Reported measurements

formula, source, conventional cell volume
"CaH12Cl2O6 (P321, 21 atoms per cell, diffraction)", experimental, "212.4 Å³, or 10.11 Å³ per atom"
"Pu2O3 (bixbyite type, Ia-3, Z = 16)", experimental, "1346 Å³, or 16.82 Å³ per atom"
"SiSe2 (Ibam, Z = 4, diffraction)", experimental, "339.3 Å³, or 28.28 Å³ per atom"
"Sb2Te3 (tetradymite structure, R-3m, hexagonal axes, Z = 3)", experimental, "479 Å³, or 31.93 Å³ per atom"
"Fe3NiN (cubic, Fe4N type, Pm-3m, 5 atoms per cell)", experimental, "54.18 Å³, or 10.84 Å³ per atom"
"C6H4F6IN (P-1, Z = 2, 90 K, diffraction)", experimental, "462.6 Å³, or 12.85 Å³ per atom"
"Li2S (antifluorite, Fm-3m, Z = 4)", experimental, "186 Å³, or 15.50 Å³ per atom"
"SiO2 (β-quartz, P6422, Z = 3, high-temperature form)", experimental, "117.5 Å³, or 13.06 Å³ per atom"
"Sr3(PO4)2 (palmierite, R-3m, hexagonal axes, 39 atoms per cell)", experimental, "497.4 Å³, or 12.75 Å³ per atom"
"YNiBi (F-43m, 12 atoms per cell, polycrystal)", experimental, "263.6 Å³, or 21.97 Å³ per atom"
"Ga3Ho5 (Mn5Si3 type, P63/mcm, Z = 2)", experimental, "402.8 Å³, or 25.17 Å³ per atom"
"FeCr2S4 (spinel, Fd-3m, Z = 8)", experimental, "996.8 Å³, or 17.80 Å³ per atom"